{"formula": "CoBe2Al", "sg": "I4/mmm", "xc": "r²SCAN", "magnetic moment [μ_B/atom]": 0.0}
{"formula": "ZrSc₂BiO₄", "sg": "P4/mmm", "xc": "r²SCAN", "magnetic moment [μ_B/atom]": 0.0}
{"formula": "Ni₃Sr₂O₆", "sg": "R3̄c", "xc": "r2SCAN+U", "remark": "the magnetic order is undecided", "magnetic moment [μ_B/atom]": 0.0}
{"formula": "Rh₃VTi₂As₃", "sg": "Imm2", "xc": "r²SCAN", "remark": "the magnetic order is undecided", "magnetic moment [μ_B/atom]": 0.1}
{"formula": "Zn₃Li₂SiAs₄", "sg": "I4̄2m", "xc": "r²SCAN", "magnetic moment [μ_B/atom]": 0.0}
{"formula": "Cs3NiO2(O2)2", "sg": "C2/m", "xc": "r2SCAN+U", "magnetic moment [μ_B/atom]": 0.0}
{"formula": "PtHoSi", "sg": "Pnma", "xc": "PBE", "remark": "4f moments left out", "magnetic moment [μ_B/atom]": 0.0}
{"formula": "Ta₃Ra₂RbO₁₀", "sg": "Amm2", "xc": "HSE06", "magnetic moment [μ_B/atom]": 0.0}
{"formula": "NiFe₂Si", "sg": "F4̄3m", "xc": "r²SCAN", "magnetic moment [μ_B/atom]": 1.4, "expt.": "saturation moment per atom 1.025 μB (inverse Heusler, Hg2CuTi type, SQUID magnetometry)"}
{"formula": "KIr2B2", "sg": "I4/mmm", "xc": "PBE", "magnetic moment [μ_B/atom]": 0.0}
{"formula": "BiKSe₂", "sg": "R3̄m", "xc": "r2SCAN+rVV10", "magnetic moment [μ_B/atom]": 0.0}
{"formula": "A15 V3Ge", "sg": "Pm-3n", "case": "on the lattice of V3Si", "xc": "LDA", "magnetic moment [μ_B/atom]": 0.0}